Simulation summary

Q: What does r²SCAN give for YIn7 (space group Fm-3m, cubic)?
A: The volume per atom is 25.7 Å^3/atom.

Task: estimate the r²SCAN result for CdMg2SeTe2 (space group C222, orthorhombic).
Answer: volume per atom 28.3 Å^3/atom

Q: What does r²SCAN give for Mo3MnGa2C2 (space group P3m1, trigonal)?
A: The volume per atom is 12.8 Å^3/atom.

Q: What does GGA-PBEsol give for HfZr3Sb2P2 (space group Cm, monoclinic)?
A: The volume per atom is 20.5 Å^3/atom.

Task: estimate the r²SCAN result for SrIn2GeSi (space group P3m1).
Answer: volume per atom 26.4 Å^3/atom

Task: estimate the MACE-MPA-0 (machine-learned potential) result for Ta4CrFe3 (space group P4/mmm).
Answer: volume per atom 14.4 Å^3/atom

Q: What does r2SCAN+U give for Li4Ni3Fe3Sn2O16 (space group Cm, monoclinic)?
A: The volume per atom is 10.1 Å^3/atom.

Q: What does SevenNet-0 (machine-learned potential) give for Rb2TeO2F4 (space group C2/m)?
A: The volume per atom is 18.2 Å^3/atom.

Task: estimate the r²SCAN result for Zr2NiSi2 (space group C2/m).
Answer: volume per atom 16.0 Å^3/atom

Task: estimate the GFN1-xTB (tight binding) result for In4NP2As (space group P3m1, trigonal).
Answer: volume per atom 24.5 Å^3/atom

Q: What does r²SCAN give for Hf2MnCo3 (space group R-3m)?
A: The volume per atom is 14.1 Å^3/atom.

Q: What does r²SCAN give for Ti3W5 (space group Im-3m)?
A: The volume per atom is 15.9 Å^3/atom.

Task: estimate the PET-MAD-S 1.6 (machine-learned potential) result for Pt4Ge4Te3S (space group R3, rhombohedral).
Answer: volume per atom 20.0 Å^3/atom

Task: estimate the SOGGA result for NbO (niobium monoxide) (space group Pm-3m, cubic).
Answer: volume per atom 12.2 Å^3/atom
In the lab, it shows a volume of 12.44 Å³/atom (diffraction).

Q: What does r²SCAN give for Zr2TiPb2C2 (space group R-3m)?
A: The volume per atom is 18.1 Å^3/atom.

Q: What does r2SCAN+rVV10 give for LiAg3I4 (space group I-42m, tetragonal)?
A: The volume per atom is 33.8 Å^3/atom.